r2SCAN+rVV10 with HSE06 band edges gives F_O in monoclinic benzene chromium tricarbonyl (space group P2₁/m, monoclinic) (site 4f at 0.43 0.06 0.28, in equilibrium with the phases into which the crystal would decompose) a formation energy with Fermi level at valence band top (charge +1) of 1.82 eV, a formation energy with Fermi level at valence band top (charge 0) of 3.37 eV and a formation energy with Fermi level at valence band top (charge -1) of 6.82 eV.
MACE-MPA-0 (machine-learned potential) gives monoclinic CdSnGeZnO₄ (space group Pm, monoclinic) (remark: doubtful: the cell and its end members may not have kept one structure) an energy of mixing from CdSn2ZnO4 and CdGe2ZnO4 in the Pm structure of 34.88 meV/atom.
HSE06+D3 predicts that orthorhombic CFC-13 (space group Cmc2₁, orthorhombic) (at 3 GPa) has a volume of 14 Å³/atom.
optB88-vdW gives orthorhombic In₄Ba₅Te₄S₇ (space group Imm2, orthorhombic) a theoretical least direct gap of 1.15 eV. In experiments on In4Ba5Te4S7 (Imm2), the band gap is 2.13 eV (optical absorption edge).
HSEsol predicts that cubic Ni₇Mn (space group Fm3̄m, cubic) (at 4 GPa) has a theoretical band gap of 0.0 eV.
r2SCAN+rVV10 predicts that the NbP(101) (I4₁md)/Cu(111) (Fm3̄m) interface, coincidence cell 4 has a work of separation of 2.94 J/m², a shortest distance across of 2.17 Å and a contact potential of -0.435 eV.
r²SCAN predicts that In2B (space group P21/c) has a density of 6.38 g/cm³, a cohesive energy of 3.60 eV/atom and a states at Fermi level of 0.26 per eV per atom.
r2SCAN+rVV10 predicts that InRh4Te8 (space group F-43m) has a mean Bader charge (In) of 0.68 e, a mean Bader charge (Rh) of -0.16 e and a mean Bader charge (Te) of -0.01 e.
r2SCAN+rVV10 predicts that the (01-12) surface of BaHf4S8 (space group R-3m) (ending in 2 S over BaHf2 and, on the other side, ending in 2 S over 2 Hf) has a mean surface energy of 0.65 J/m² and a mean tensile surface stress averaged over directions of 0.5 N/m.
r2SCAN+U gives BiCrHfO6 (space group P42nm) a Neel temperature of 13 K, a mean field temperature of 24 K, a Curie Weiss temperature of -56 K, a magnon bandwidth of 5.0 meV, a fastest magnon speed of 3.0 km/s and a slowest magnon speed of 1.9 km/s.
r2SCAN with spin–orbit coupling predicts that triclinic Cd(CH₄N₂S)₂(SCN)₂·2H₂O (space group P1̄, triclinic) has a valence spin splitting of 0.00 meV, a valence spin splitting coefficient α of 0.00 eV Å, a conduction spin splitting of 0.00 meV and a conduction spin splitting coefficient α of 0.00 eV Å.
r2SCAN+rVV10 with HSE06 band edges predicts that P42/mnm SnO2(100) on P21/c LaTaO4(100) has a valence offset (film less substrate) of -0.227 eV and a conduction offset (film less substrate) of -2.37 eV.
r²SCAN predicts that the (110) surface plane of melilite-type ZnSr₂Ge₂OS₆ (terminated by a half layer of Zn over 2 S) has a filled surface states above valence top of 0.83 eV and a tensile surface stress averaged over directions of -0.1 N/m.
r2SCAN+rVV10 gives orthorhombic BeN₄H₁₂Cl₂ (space group Pna2₁, orthorhombic) an energy above hull of 0.0 meV/atom, a cohesive energy of 3.56 eV/atom and a density of 1.37 g/cm³.
r²SCAN gives Ge7Si25 (space group P1) an elastic constant (C44) of 79.2 GPa, an elastic constant (C55) of 79.3 GPa, an elastic constant (C66) of 50.9 GPa, an elastic constant (C14) of 0.0 GPa, an elastic constant (C15) of -0.1 GPa and an elastic constant (C16) of 0.1 GPa.
r²SCAN predicts that the (001) surface plane of orthorhombic Ga₄Sr₂Ba (space group Immm, orthorhombic) has a surface energy of 0.4 J/m2.
r²SCAN gives tetragonal Ru₄VZr₃ (space group P4/mmm, tetragonal) a mean field temperature of 176 K, a magnon bandwidth of 98 meV and a fastest magnon speed of 43 km/s.
r²SCAN gives the (111) surface plane of cubic Cr₄TaHf (space group F4̄3m, cubic) (terminated by 3 Cr over Ta and, on the other side, terminated by Hf over Cr) a mean surface energy of 3.43 J/m² and a mean tensile surface stress averaged over directions of 2.8 N/m.
r2SCAN+U gives monoclinic UMgF₅ (space group C2/c, monoclinic) a site moments (U) of 2.43 μB.
r2SCAN shifted to the HSE06 gap gives tetragonal germanium (space group P4₃2₁2, tetragonal) a theoretical onset above band gap of 0.05 eV, an onset of direct absorption at 10 per μm of 1.55 eV, a direct absorption at 589 nm of 43 per μm and an efficiency of an ideal solar cell 0.5 μm thick by direct absorption of 29.0 %.
r²SCAN gives cubic Zr₃MgO (space group Pm3̄m, cubic) a volume of 18 Å³/atom.
r²SCAN gives tetragonal Sn₄RuBa (space group I4/mcm, tetragonal) a permittivity at 633 nm (ε1) of 5.6 and a permittivity at 633 nm (ε2) of 9.9.
r²SCAN predicts that LaMnTi2O6 (space group Pmc21) has a volume of 12 Å³/atom.
r²SCAN gives monoclinic PaTh₂Ce₃N₆ (space group C2/m, monoclinic) a sizes of spin moments (with spin-orbit coupling, Ce) of 0.71 μB.
r²SCAN gives tetragonal ZnNb₈ (space group I4/mmm, tetragonal) an energy of formation of 0.0 eV/atom.
r²SCAN predicts that alpha-Zn₂BaAs₂ has a rms displacement at 298 K (Ba, a) of 0.119 Å, a rms displacement at 298 K (Ba, b) of 0.096 Å, a rms displacement at 298 K (Ba, c) of 0.098 Å, a rms displacement at 298 K (Zn, a) of 0.106 Å, a rms displacement at 298 K (Zn, b) of 0.104 Å and a rms displacement at 298 K (Zn, c) of 0.103 Å.
HSE gives MnNbO3 (space group P-1) a theoretical least direct gap of 1.84 eV.
r2SCAN+rVV10 gives rhombohedral SnIn₂Br₆ (space group R3, rhombohedral) a volume of 32 Å³/atom.
r²SCAN predicts that tetragonal GaPd₆Te (space group P4/mmm, tetragonal) (remark: metallic, and in good metals electrons carry most of the heat) has a bulk over shear modulus of 3.68, a longitudinal sound speed of 4.42 km/s, a transverse sound speed of 1.97 km/s, a mean sound speed of 2.23 km/s, a Debye temperature of 265 K and a minimum lattice thermal conductivity of 0.74 W/(m K).
r²SCAN predicts that tetragonal TiSr₂O₃F₂ (space group P4/nmm, tetragonal) (remark: without LO-TO splitting) has a top optical phonon of 893 cm-1.
r²SCAN gives MnPt5Sn (space group P4/mmm) a states at Fermi level with spin-orbit coupling of 0.50 per eV per atom.
GGA-PBEsol gives the (001) surface plane of cubic CrAsTe (space group P2₁3, cubic) (9.4 Å film) a net moment of 1.0 μB/atom.